crystal & space group & case & functional & remark & result & lab value \\
\hline
In1 Pd1 Sn1 & F-43m & - & DFT-r2SCAN & - & palladium 4d density of states at the Fermi energy per eV per palladium atom 0.15; indium 5s density of states at the Fermi energy per eV per indium atom 0.075; indium 5p density of states at the Fermi energy per eV per indium atom 0.25; tin 5s density of states at the Fermi energy per eV per tin atom 0.059; tin 5p density of states at the Fermi energy per eV per tin atom 0.39 & - \\
As2 Ca2 Rh5 Zn1 & P4/mbm & - & DFT-r2SCAN & - & principal component of the electric field gradient at the calcium site -1.80 ×10²¹ V/m²; η_Q(Ca) 0.60; absolute value of eQV_zz/h at the calcium nucleus 1.78 MHz; highest-frequency Ca NQR line 0.367 MHz; principal component of the electric field gradient at the arsenic site 1.56 ×10²¹ V/m²; η_Q(As) 0.36 & - \\
SnAs2O7 & P21/c & - & DFT-r2SCAN & - & volume per atom 14 Å3/atom & - \\
FeGa2S4 & I-42m & - & DFT-r2SCAN & - & pressure dependence ∂ν_i/∂P of the highest-frequency vibration 8.2 cm-1/GPa; −∂ln ν/∂ln V for the topmost phonon mode 1.12; minimum phonon Gruneisen parameter with a low-frequency cutoff of 50 cm-1 -0.4; B_0 50 GPa & - \\
C13H15F5OZn & P-1 & - & r2SCAN+rVV10 shifted to the HSE06 gap & - & refractive index n for 589 nm light polarised at 26° to the c axis 1.52; refractive index at 589 nm in a direction 4° from the a axis 1.69; RI at 589 nm (vibration direction 48° from b) 1.72 & - \\
monolayer WSi2N4/Cu3Au(111) interface & - & - & r2SCAN+rVV10 with HSE06 band edges & this method failed a lab check: a barrier's change between two contacts, against spectra & electron injection barrier 1.368 eV; hole injection barrier 1.326 eV & - \\
Co2STe & P-4m2 & - & PET-OMat-S (machine-learned potential) & doubtful: the cell is unstable against strain in DFT & C11 134.9 GPa; C12 113.3 GPa; C13 83.11 GPa; C33 87.83 GPa; C44 -1.97 GPa & - \\
Au5 Mg1 Sc4 & P4/mmm & - & DFT-r2SCAN & - & reflectance (λ = 450 nm) 33 %; reflectance (λ = 550 nm) 45 %; reflectance (λ = 633 nm) 58 %; reflectance (λ = 650 nm) 60 % & - \\
K1 P1 Pd1 Se4 & I4/mcm & - & r2SCAN+rVV10 shifted to the HSE06 gap & - & calculated blueshift of the absorption onset from the bandgap 0.78 eV; direct optical absorption onset E_onset at 10 μm⁻¹ 2.93 eV; direct optical absorption coefficient α at λ = 589 nm 0.00 per μm; ideal PCE at 0.5 μm absorber thickness (direct transitions only) 6.1 % & - \\
rock-salt chromium nitride & Fm-3m & - & revTPSS & without LO-TO splitting & highest-frequency Γ mode without LO–TO splitting 556 cm^-1 & CrN (Fm-3m): highest zone-centre phonon = 403 cm⁻¹ (film, 300 K, far-infrared ellipsometry) \\
aluminum tetraoxycarbide (Al4CO4) & Cmc21 & C-site B & r2SCAN with HSE06 band edges & further charges may be stable & no. of unpaired electrons for defect charge +1 2; no. of unpaired electrons for defect charge 0 1; no. of unpaired electrons for defect charge -1 0.00 & - \\
In6 Mg5 Pd1 & Immm & - & DFT-r2SCAN & - & Re(ε) at 633 nm -19; ε_2 at 633 nm 21 & - \\
Au1 Cr4 Ga1 S8 & F-43m & - & DFT-r2SCAN & - & vib. free energy (50 K) 45 meV/atom; vib. free energy (100 K) 42 meV/atom; vib. free energy (200 K) 30 meV/atom; vib. free energy (298 K) 7 meV/atom; vib. free energy (600 K) -101 meV/atom; vib. free energy (1000 K) -304 meV/atom & - \\
Bi1 O2 W1 & R-3m & - & r2SCAN+U & - & average Bader volume per Bi atom 26.8 Å³; average Bader volume per W atom 14.6 Å³; average Bader volume per O atom 12.2 Å³ & - \\
Mg1 Rh4 Zn2 Zr1 & P4/mmm & - & DFT-r2SCAN & - & Re(ε) at 633 nm 1.9; ε_2 at 633 nm 24 & - \\
CHKN4O & P21/c & - & r2SCAN+rVV10 shifted to the HSE06 gap & - & refractive index n for 589 nm light polarised at 38° to the c axis 1.46; refractive index n along [010] at λ = 589 nm 1.78; refractive index at 589 nm in a direction 51° from the a axis 1.79 & - \\
F7 Sn1 Y1 & P21/c & electrons & HSE06 + SOC & - & Seebeck coefficient (1e+18 cm⁻³ doping, 900 K) -604 uV/K; Seebeck coefficient (1e+19 cm⁻³ doping, 900 K) -407 uV/K; Seebeck coefficient (1e+20 cm⁻³ doping, 900 K) -216 uV/K; Seebeck coefficient (1e+21 cm⁻³ doping, 900 K) -54 uV/K & - \\
Ca3 N3 Ta1 & Cmcm & at T = 300 K & DFT-r2SCAN & - & phonon frequency at which cumulative κ_lat reaches 50% of the total 58 cm^-1; phonon frequency at which cumulative κ_lat reaches 90% of the total 191 cm^-1 & - \\
Al2 C1 Fe2 Y2 & C2/m & - & DFT-r2SCAN & - & volume per atom 17 Å3/atom & - \\
Bi3 O14 P3 & C2 & - & DFT-r2SCAN & - & dE_g/dP -26.0 meV/GPa; calculated band gap volume deformation potential 1.73 eV; calculated slope of the minimum direct gap vs. ln(V/V_0) 3.66 eV; slope of ln(magnetic moment) vs. ln(volume) -0.01; B 66.4 GPa & - \\
In1 La1 O6 Te1 & P312 & - & DFT-r2SCAN & - & ΔE(VB1–VB2) 0.00 eV & - \\
hexagonal tungsten disilicide & P6222 & under uniaxial strain of +0.8% in the [1-100] direction & v2-sregTM & doubtful: the gap is so narrow that the bands may be crossed or inverted & calculated band gap 0.0 eV & WSi2 (hexagonal, P6222): band gap = 0.4 eV (film, resistivity vs temperature) \\
amorphous Sb28Se52S20 & - & - & r2SCAN+rVV10 & a learned potential made the glass & harmonic vibrational heat capacity per unit mass at 500 K 0.300 kJ/(kg K); harmonic vibrational heat capacity per unit mass at 600 K 0.302 kJ/(kg K) & - \\
F8 Fe1 Tc2 & P-1 & - & r2SCAN+U & - & magnetization M 0.0 Bohr magnetons per atom & - \\